{"compound": "In3Ga3SSe5", "space_group": "Cm", "method": "HSE06+D3(BJ)", "lowest zone-center optical phonon frequency (negative if imaginary) [cm⁻¹]": 46.71}
{"compound": "Cs₂MnCl₄Br₂", "space_group": "I4/mmm", "method": "r²SCAN", "lowest zone-center optical phonon frequency (negative if imaginary) [cm⁻¹]": 45.38}
{"compound": "tetragonal PtS", "system": "-1% uniaxial strain parallel to [100]", "method": "GGA-PBEsol", "lowest zone-center optical phonon frequency (negative if imaginary) [cm⁻¹]": 107.4, "orientation-averaged phonon thermal conductivity at room temperature [W/m-K]": 59.50, "κ_lat ⊥ c at room temperature [W/m-K]": 59.23, "c-axis lattice thermal conductivity at room temperature [W/m-K]": 60.06, "direction-averaged lattice contribution to the thermal conductivity at room temperature with every element isotopically pure [W/m-K]": 61.86}
{"compound": "EuPt₄Ag", "space_group": "F4̄3m", "method": "GGA-PBEsol", "remark": "not the ground state", "lowest zone-center optical phonon frequency (negative if imaginary) [cm⁻¹]": 60.58}
{"compound": "Fe2Co2Al7", "space_group": "C2/m", "method": "EAM (force field)", "lowest zone-center optical phonon frequency (negative if imaginary) [cm⁻¹]": 21.55}
{"compound": "BaSe3", "space_group": "Cmcm", "method": "r²SCAN", "lowest zone-center optical phonon frequency (negative if imaginary) [cm⁻¹]": 46.67, "orientation-averaged phonon thermal conductivity at room temperature [W/m-K]": 0.702, "direction-averaged lattice contribution to the thermal conductivity at room temperature with every element isotopically pure [W/m-K]": 0.703, "measured": "BaSe3 (P-421m): thermal conductivity 1.07 W/(m K) (polycrystal, 295 K, total thermal conductivity of a semiconductor)"}
{"compound": "TaMo₆", "space_group": "R3̄m", "system": "(0001) in-plane biaxial strain of -1%", "method": "GGA-PBEsol", "lowest zone-center optical phonon frequency (negative if imaginary) [cm⁻¹]": 156.6}
{"compound": "Cu₃NiAl₈", "space_group": "Pm3̄m", "system": "constrained to the NiPt₃Al₈ lattice", "method": "r²SCAN", "lowest zone-center optical phonon frequency (negative if imaginary) [cm⁻¹]": 151.8}
{"compound": "TiPd₂", "space_group": "I4/mmm", "method": "r²SCAN", "lowest zone-center optical phonon frequency (negative if imaginary) [cm⁻¹]": 137.5}
{"compound": "GeF₄", "space_group": "I4̄3m", "method": "LDA", "lowest zone-center optical phonon frequency (negative if imaginary) [cm⁻¹]": 145.1}
{"compound": "BiNbO4", "space_group": "P2/c", "method": "r²SCAN", "lowest zone-center optical phonon frequency (negative if imaginary) [cm⁻¹]": 56.73}
{"compound": "RbScO₂", "space_group": "P6₃/mmc", "system": "under 6 GPa pressure", "method": "BEEF-vdW", "lowest zone-center optical phonon frequency (negative if imaginary) [cm⁻¹]": 74.41}